{"formula": "Rb2In2As2O", "sg": "C2/m", "xc": "HSE", "electron band mass [m_e]": 0.17}
{"formula": "SrAlAs", "sg": "Pnma, #62", "xc": "r2SCAN+rVV10", "imaginary part of the interband dielectric function at 3 eV": 14, "imaginary part of the interband dielectric function at 5 eV": 7.9}
{"formula": "ZnAlPSe", "sg": "R3m, #160", "case": "valence-band holes", "xc": "HSE06 + SOC", "maximum power factor divided by relaxation time at 300 K with a Seebeck coefficient magnitude of at least 100 μV/K [×10¹⁰ W/(m K² s)]": 9.9}
{"formula": "Sr(NH2)2", "sg": "P21/c, #14", "xc": "r²SCAN", "E_hull [meV per atom]": 0.0, "atomization energy per atom [eV/atom]": 3.60, "theoretical density [g/cc]": 2.45, "expt.": "Sr(NH2)2 (anatase type, I41/amd): density = 2.45 g/cm³ (pycnometry)"}
{"formula": "Y3SnN4", "sg": "Pm-3m", "xc": "r²SCAN", "magnetic moment per atom [μB per atom]": 0.00}
{"formula": "Ho10Pb4C3", "sg": "I4/mmm, #139", "xc": "r²SCAN", "remark": "4f moments left out", "magnetic moment per atom [μB per atom]": 0.00}
{"formula": "ordered TiS0.5Se1.5", "sg": "Pmm2, #25", "case": "same cell size and shape as V2SSe3", "xc": "SOGGA", "remark": "doubtful: the average over energy may be far from the value at the Fermi level itself, and can even change the other way", "N(E) within ~0.4 eV of EF [states/eV per atom]": 0.486}
{"formula": "rock-salt BaO", "sg": "Fm-3m", "xc": "r²SCAN", "K0 [GPa]": 76, "expt.": "bulk modulus = 75.4 GPa"}
{"formula": "MgTe", "sg": "P42/mnm, #136", "xc": "r2SCAN+rVV10 shifted to the HSE06 gap", "photon energy at which the direct absorption coefficient reaches 1 μm⁻¹ [eV]": 3.43, "theoretical optical absorption onset relative to Eg [eV]": 0.12, "photon energy at which the direct absorption coefficient reaches 10 μm⁻¹ [eV]": 4.13, "direct-transition absorption coefficient α(589 nm) [per μm]": 0.00, "theoretical maximum power conversion efficiency of a 0.5 μm thick solar cell from direct absorption [%]": 1.5}
{"formula": "amorphous Ge35As33Se32", "xc": "r2SCAN+rVV10", "remark": "a learned potential made the glass; this method failed its lab check; its conductivities tend to be low", "AF thermal conductivity at 100 K [W/mK]": 0.172, "AF thermal conductivity at 150 K [W/mK]": 0.185, "AF thermal conductivity at 200 K [W/mK]": 0.191, "AF thermal conductivity at 250 K [W/mK]": 0.194, "AF thermal conductivity at 400 K [W/mK]": 0.197, "AF thermal conductivity at 500 K [W/mK]": 0.198}
{"formula": "InAl2Sn", "sg": "Fm-3m, #225", "xc": "PET-OMAD-S (machine-learned potential)", "remark": "without LO-TO splitting", "maximum zone-center phonon frequency (no LO-TO splitting) [cm-1]": 162}
{"formula": "MgNiIn4Al4F30", "sg": "P-1", "xc": "a fit to the RPA's screening (on r2SCAN's bands)", "range-separation parameter [Å⁻¹]": 1.43}
{"formula": "Y2AgGa3", "sg": "P63/mmc, #194", "xc": "r²SCAN", "D(EF) [per eV per atom]": 0.42}
{"formula": "Sc6Ni5Ga", "sg": "Cmmm, #65", "xc": "r²SCAN", "absorptive part ε2 of the interband dielectric function averaged from 800 to 2500 nm": 18}
{"formula": "KBS4O12Cl4", "sg": "Cc, #9", "xc": "r²SCAN", "hole mass along an axis tilted 7° from [101] [m_e]": 7.2}
{"formula": "Ba2U3S8", "sg": "C2/m, #12", "xc": "r2SCAN+rVV10", "minimum uranium–sulfur bond distance d_min [Å]": 2.66, "minimum barium–sulfur bond distance d_min [Å]": 3.08}
{"formula": "RbVS3", "sg": "Cmc21, #36", "xc": "HSE", "theoretical band gap [eV]": 1.43}
{"formula": "MoN", "sg": "P63/mmc, #194", "case": "Ru in dilute solid solution", "xc": "r²SCAN", "remark": "it replaces Mo", "heat of solution ΔH_sol at the solubility limit [eV]": 1.84, "change in volume on solute incorporation [Å³ per solute atom]": -0.4}
{"formula": "OsP3O9", "sg": "P-1, #2", "xc": "r²SCAN", "E_hull [meV per atom]": 18, "atomization energy per atom [eV/atom]": 5.28, "theoretical density [g/cc]": 3.88, "heat of formation with spin-orbit effects included [eV/atom]": -1.917}
{"formula": "RhSb2", "sg": "P21/c", "xc": "r2SCAN + SOC", "remark": "The undoped crystal's own electrons and holes change the coefficient by 10 μV/K or more up to 10¹⁹ per cm³ at 300 K, up to 10²⁰ at 600 K and up to 10²⁰ at 900 K, and the second set's often at heavier doping and lower temperature too. Those values, of which some even have their sign reversed, hang on the gap, and on giving electrons and holes the same relaxation time. HSE06 gives these bands a gap of 0.14 eV", "σ/τ (undoped, best-conducting axis, 300 K) [×10¹⁸ per Ω m s]": 0.72, "σ/τ (undoped, best-conducting axis, 600 K) [×10¹⁸ per Ω m s]": 5.1, "σ/τ (undoped, best-conducting axis, 900 K) [×10¹⁸ per Ω m s]": 13, "second-largest eigenvalue of the σ/τ tensor at zero doping and 300 K [×10¹⁸ per Ω m s]": 0.45, "second-largest eigenvalue of the σ/τ tensor at zero doping and 600 K [×10¹⁸ per Ω m s]": 3.3, "second-largest eigenvalue of the σ/τ tensor at zero doping and 900 K [×10¹⁸ per Ω m s]": 9.5}
{"formula": "Sr3CoScO6", "sg": "R-3c, #167", "xc": "r2SCAN+U", "∂Eg/∂p [meV/GPa]": 6.6, "theoretical change in band gap per unit volumetric strain [eV]": -0.85, "theoretical volume deformation potential of the minimum direct band gap [eV]": -1.07, "bulk modulus (K) [GPa]": 130}
{"formula": "W5O2N6", "sg": "P63/mmc", "xc": "HSE", "E (HSE06) [GPa]": 444, "shear modulus calculated with the HSE06 hybrid functional [GPa]": 182, "bulk modulus K at the HSE06 level [GPa]": 262, "acoustic impedance [MRayl]": 78.5}
{"formula": "cubic Cu3Au(100)/L-Mg2NF(001) interface", "xc": "r2SCAN+rVV10", "closest atomic contact across the interface [Å]": 1.97, "dipole-induced potential shift at the interface [eV]": 1.81}
{"formula": "Mg2RuO4", "sg": "P4122, #91", "xc": "r2SCAN and PBEsol+U", "elastic tensor component C11 [GPa]": 275, "elastic tensor component C12 [GPa]": 94.5, "elastic tensor component C13 [GPa]": 131, "elastic tensor component C33 [GPa]": 214, "elastic tensor component C44 [GPa]": 81.6, "elastic tensor component C66 [GPa]": 50.0}
{"formula": "Ti4TaIn3", "sg": "I4/mmm, #139", "xc": "r²SCAN", "real relative permittivity (n² − k²) at 633 nm": 0.67, "imaginary dielectric function ε2(633 nm)": 27}
{"formula": "Ga2SiF6", "sg": "Pnnm, #58", "xc": "r²SCAN", "∂Eg/∂p [meV/GPa]": -117, "theoretical change in band gap per unit volumetric strain [eV]": 1.54, "theoretical volume deformation potential of the minimum direct band gap [eV]": 1.36, "bulk modulus (K) [GPa]": 13.1}
{"formula": "tetragonal InGaAs2(100) [zincblende (110)] with a hexagonal BN(0001) overlayer", "xc": "r2SCAN+rVV10 with HSE06 band edges", "band offset VBM(film) − VBM(substrate) [eV]": -1.73, "band offset CBM(film) − CBM(substrate) [eV]": 3.23}
{"formula": "Sr4GeSe5", "sg": "I4, #79", "xc": "r2SCAN+rVV10", "average Bader charge of Sr [e]": 1.50, "average Bader charge of Ge [e]": 0.75, "average Bader charge of Se [e]": -1.35}
{"formula": "Cu2ZnPbSe4", "sg": "I-4, #82", "xc": "DFT-LDA", "remark": "doubtful: it includes the strain energy of another functional's geometry", "ΔEf [eV/atom]": -0.28}
{"formula": "MoW2Al6", "sg": "C222, #21", "xc": "PET-MAD-S 1.6 (machine-learned potential)", "lowest zone-center optical phonon frequency (negative if imaginary) [cm-1]": -106.5}
{"formula": "Ba2AgO3", "sg": "Immm", "xc": "r2SCAN+rVV10", "theoretical density [g/cc]": 6.66, "decomposition energy (negative if stable) [meV per atom]": -47, "atomization energy per atom [eV/atom]": 4.80, "density of states at the Fermi energy [per eV per atom]": 0.10}
{"formula": "Pd2In3", "sg": "P-3m1", "case": "-2.4% biaxial strain in the (0001) plane", "xc": "GGA-PBEsol", "lowest zone-center optical phonon frequency (negative if imaginary) [cm-1]": 98.51}